DFT results

Crystal; Space group; System; Functional; Remark; Result; expt.
ScSi; Cmcm; on the lattice of YSi; CHGNet 0.3.0 (machine-learned potential); -; lowest optical phonon at the zone centre (negative if imaginary) 78.61 cm⁻¹; -
Ga3Pd7; C2/m; (510) slab, outermost layer Pd, subsurface Pd and Pd3Ga3; r2SCAN; -; tensile surface stress averaged over directions 2.1 N/m; -
Ge8S3Se3Te2; Cm; -; r2SCAN+rVV10; -; "lattice constant a 9.148 Å; lattice constant b 7.639 Å; lattice constant c 11.02 Å"; -
B2 AlNi; Pm-3m; -; revPBE; -; bulk modulus 153 GPa; bulk modulus = 158 GPa
Tb2SiCl2; P-3m1; P incorporated on the Si sublattice; HSE06; 4f levels left out; "transition level above valence band (+1/0) 0.19 eV; transition level below conduction band (+1/0) 0.00 eV"; -
α-RbN3; -; -; r2SCAN; -; electronic permittivity by r2SCAN 2.51; -
Sn3Ni8; C2/m; -; HSE06; -; formation energy -0.1 eV/atom; -
Nb2AlC(0001)/CaGeN2(101) stack; -; -; r2SCAN+rVV10; -; "shortest distance across 2.08 Å; interface dipole 3.10 eV"; -
rhombohedral CsGeBr3; R3m; -; r2SCAN+rVV10; -; "mean phonon frequency (Cs) 39 cm-1; mean phonon frequency (Ge) 134 cm-1; mean phonon frequency (Br) 80 cm-1"; -
Si2CP4; Aea2; +5.4% shear strain between [010] and [100]; PBEsol; -; theoretical band gap 0.0 eV; -
TaSn2/AlP(001) metal-semiconductor junction; -; -; r2SCAN with HSE06 band edges; this method failed its lab check; "electron barrier 0.85 eV; hole barrier 1.41 eV"; -
K2C2O4·H2O; C2/c; -; r2SCAN; -; "field gradient Vzz (K) -1.04 ×10²¹ V/m²; field gradient's asymmetry (K) 0.92; quadrupole coupling size (K) 1.52 MHz; highest NQR line (K) 0.862 MHz; field gradient Vzz (H) 3.23 ×10²¹ V/m²; field gradient's asymmetry (H) 0.12"; -
Au2Nb3; I4/mmm; -; r2SCAN; -; states at the Fermi level 0.68 per eV per atom; -
C8H4N2; P2_1/c; -; r2SCAN+rVV10; -; distance to the next valence band 0.00 eV; -
Bi3Ba5F; I4/mcm; -; r2SCAN+rVV10; -; "vibrational free energy (50 K) 13 meV/atom; vibrational free energy (100 K) 3 meV/atom; vibrational free energy (200 K) -33 meV/atom; vibrational free energy (298 K) -81 meV/atom; vibrational free energy (600 K) -272 meV/atom; vibrational free energy (1000 K) -586 meV/atom"; -
TiSb2; I4/mcm; Sr as a dilute alloying solute; r2SCAN; it replaces Ti; "heat of solution at saturation 2.58 eV; change of volume 28.7 Å³ per solute atom"; -
Al2ZnTe4; Pc; -; HSE06; -; "theoretical least direct gap 2.52 eV; density 4.78 g/cm³; energy above competing phases 6 meV/atom"; Al2ZnTe4 (defect chalcopyrite, I-4): density = 4.95 g/cm³ (structure uncertain)
NbS4; P-1; no spin; vdW-DF3-opt2; -; formation energy -0.7 eV/atom; -
ZnPtHf; P-62m; -; PBEsol; -; "density of states within about 0.4 eV of the Fermi level 0.578 states/eV per atom; highest zone-centre vibration of the computed cell 209.2 cm⁻¹"; -
C24H22Mn3N28; C2; -; r2SCAN+rVV10; -; "effective density of valence states at 300 K 4.5e+20 per cm³; distance to the next valence band of its spin 0.20 eV; distance to the valence top of the other spin 0.41 eV"; -
Ga11Ni6La5; Cmmm; -; r2SCAN; -; "nearest neighbours (Ni–Ga) 2.43 Å; nearest neighbours (La–Ni) 2.78 Å"; -
K2Cd2OSe2; C2/m; -; r2SCAN+rVV10; -; "mean on site force constant (K) 31 N/m; mean on site force constant (Cd) 114 N/m; mean on site force constant (O) 125 N/m; mean on site force constant (Se) 85 N/m"; -
Fe(110)/1L MoTe2; -; -; r2SCAN+rVV10 with HSE06 band edges; this method failed a lab check: a barrier's change between two contacts, against spectra; "electron barrier 0.696 eV; hole barrier 0.680 eV"; -
ZnCdMg2Se4; I-42m; -; strained cells' levels (r2SCAN, without spin-orbit coupling); -; electrons' deformation potential 3.8 eV; -
SnTi3O8; P2; -; r2SCAN; -; "strongest infrared line 372 cm-1; strongest infrared line's intensity 2500 km/mol; total infrared intensity 21495 km/mol; highest polar longitudinal frequency 827 cm-1"; -
C14H10CoN6O4; Cc; -; r2SCAN+rVV10; -; "energy above hull 239 meV/atom; cohesive energy 5.24 eV/atom; density 1.70 g/cm³"; -
ZrZnF6; R-3; -; r2SCAN; -; theoretical band gap 6.6 eV; -
Fe7Ca3Si6O24; P1; -; r2SCAN+U; -; "electron density of states mass 7.1 m_e; effective density of conduction states at 300 K 4.8e+20 per cm³; distance to the next conduction band of its spin 0.01 eV; distance to the conduction bottom of the other spin 0.03 eV; hole mass 35 m_e; hole density of states mass 10 m_e"; -
hexagonal Ta2N; P-31m; (10-10) slab, outermost layer a half layer of Ta2N, subsurface Ta2N; r2SCAN; -; surface energy 3.0 J/m2; -
SnZrSeS3; Pmn2_1; -; r2SCAN+rVV10; -; "rms displacement at 298 K (Zr, a) 0.103 Å; rms displacement at 298 K (Zr, b) 0.106 Å; rms displacement at 298 K (Zr, c) 0.177 Å; rms displacement at 298 K (Sn, a) 0.087 Å; rms displacement at 298 K (Sn, b) 0.113 Å; rms displacement at 298 K (Sn, c) 0.174 Å"; -
C9H9Cl3; P-1; -; r2SCAN+rVV10; -; bulk modulus 13 GPa; -
Sn2Ru2La; I4/mmm; -; r2SCAN; -; bulk modulus 110 GPa; -